Calculated properties

ScMg₂ (P-3m1) was studied in DFT (r2SCAN), where its D_calc equals 2.18 g cm⁻³, its energy relative to competing phases equals 38 meV/atom, its atomisation energy per atom equals 2.48 eV/atom and its DOS at EF equals 0.69 per eV per atom.

zinc-blende BAs (-1.5% strain applied along the [110] axis) was studied in DFT (PBEsol), where its elastic strain energy equals 3.044 meV/atom and its tension-positive uniaxial stress equals -4.769 GPa.

AuCu₂ (P-3m1) was studied in DFT (PBEsol), where its formation enthalpy equals 0.1 eV/atom.

TiSnO₃ (P-31m) was studied in DFT (r2SCAN), where its magnetic moment per atom equals 0.0 μB/atom.

Within GW (G0W0 from PBE), Cd2HgS3 (P3m1) is found to have a calculated VBM–CBM gap of 1.0 eV.

Within vdW-DF-cx, Li₄PdPt₃H₄ (P4/mmm) is found to have a D_calc of 10.33 g cm⁻³, an energy relative to competing phases of 30 meV/atom and a DOS at EF of 0.21 per eV per atom.

BiTaS₂ (P6₃/mmc) was studied in r²SCAN+rVV10, from the optical spectrum, where its intraband plasma frequency equals 5.29 eV.

quartz (SiO₂) (P3₁21) ((0001) plane strained biaxially by +3%) was studied in Vashishta (force field), where its elastic strain energy equals 5.065 meV/atom and its average in-plane stress (tensile positive) equals 2.086 GPa.

PtTe2 (P-3m1) was studied in AM05, where its calculated VBM–CBM gap equals 0.0 eV. In the lab, PtTe2 (1T monolayer, P-3m1) shows a band gap of 0.51 eV (monolayer, film, scanning tunneling spectroscopy).

Within GW (G0W0 from PBE), GaAl₂N₃ (P3m1) is found to have a calculated direct gap Eg,dir of 4.404 eV. When GaAl2N3 (alloy, P63mc) is measured, the band gap is 4.87 eV (film, optical transmittance and reflectance).

H-phase Ti₂CS was studied in DFT (PBEsol), where its electronic DOS in a window of about ±0.2 eV centered on the Fermi energy equals 0.238 states/eV per atom.

Within DFT (PBEsol), cubic Cs₂AgBiCl₆ (P = 2 GPa) is found to have a unit-cell edge length a of 10.48 Å, a D_calc of 4.595 g cm⁻³, an average nearest-neighbour interatomic distance of 2.811 Å, a min. Cs–1NN distance of 3.704 Å, a d_max from Cs to its first coordination shell of 3.704 Å and a volume change of -5.458 %. As measured, Cs2AgBiCl6 (Fm-3m) at ambient pressure has a = 10.793 Å (293 K, diffraction).

Within DFT (PBE), GaAl₃N₄ (I-42m) (biaxially strained by -4.5% in the (100) plane, cell otherwise fixed) (remark: doubtful) is found to have an electron effective mass of 0.38 m_0.

TaNbN (100) (P4/nmm) (7.9 Å thin film) was studied in DFT (r2SCAN), where its workfunction equals 3.6 eV.

Within DFT (r2SCAN), Li₄GaSbO₆ (C2) is found to have a volume per atom of 9 Å³/atom.

Within DFT (r2SCAN), cubic BaZrO₃ (Pm-3m) (relaxed from Pm-3m) (remark: doubtful: it includes the strain energy of another functional's geometry) is found to have a formation enthalpy of -3.6 eV/atom. In the lab, it shows a formation enthalpy of -1780 kJ/mol (298 K, Barin's thermochemical tables).

Li₃HgCd₂Sb₃ (I-4m2) was studied in DFT (r2SCAN), where its formation enthalpy equals -0.4 eV/atom.

LuRh₆SiAs₃ (P-6m2) was studied in DFT (r2SCAN), where its volume per atom equals 15 Å³/atom.

Within PBE+D3(BJ), a freestanding sheet of SnCuO₂ (P4mm) (thickness 1 layer) is found to have a cleavage energy Ecl of 0.4 J m-2.

Within DFT (LDA), TaNbMo₂ (Cmm2) is found to have a calculated VBM–CBM gap of 0.0 eV.

Within DFT (PBEsol), TbSc₂Ni₃Sb₃ (I-4m2) is found to have a volume per atom of 19 Å³/atom.

Within DFT (r2SCAN), ZrTiSi₄ (C2/m) is found to have a volume per atom of 16 Å³/atom.

Mn₂FeO₄ (C2/c) was studied in DFT (r2SCAN), where its formation enthalpy equals -1.9 eV/atom.

Within DFT (PBEsol), YScGaN₃ (P3m1) ((0001) plane strained biaxially by -1.5%) is found to have a B0 of 215 GPa.

Cr₂GeS₄ (Ima2) was studied in DFT (r2SCAN), where its D_calc equals 3.86 g cm⁻³, its energy relative to competing phases equals 74 meV/atom and its atomisation energy per atom equals 4.00 eV/atom.

wurtzite CdSe (P63mc) (at 4 GPa) was studied in DFT (PBEsol), where its B0 equals 70 GPa. In the lab, CdSe (P63mc) at ambient pressure shows a bulk modulus of 53 GPa.

Within DFT (r2SCAN), TlFeSe₂ (P3m1) is found to have a D_calc of 6.28 g cm⁻³, an energy relative to competing phases of 157 meV/atom and an atomisation energy per atom of 3.28 eV/atom.

GaTeI (P2₁/c) was studied in rev-vdW-DF2, where its magnetic moment per atom equals 0.0 μB/atom.

SnS (110) (Pnma) (9.4 Å thin film) was studied in WC (remark: doubtful), where its surface energy σ equals 0.5 J m-2.

rhombohedral NdAlO₃ was studied in DFT (r2SCAN), where its D_calc equals 6.86 g cm⁻³ and its energy relative to competing phases equals -74 meV/atom. Measurements on NdAlO3 (R-3c) find a density of 6.89 g/cm³ (perovskite, from unit-cell volume).

RbBeBr₃ (Immm) was studied in r²SCAN+rVV10, where its magnetic moment per atom equals 0.0 μB/atom.

Within DFT (r2SCAN), Ba₂N (R-3m) (P = 0.5 GPa) is found to have a ρλ figure of merit for basal-plane transport of 26.13 10⁻¹⁶ Ω m² and a c-axis resistivity–mean free path product of 171.2 10⁻¹⁶ Ω m².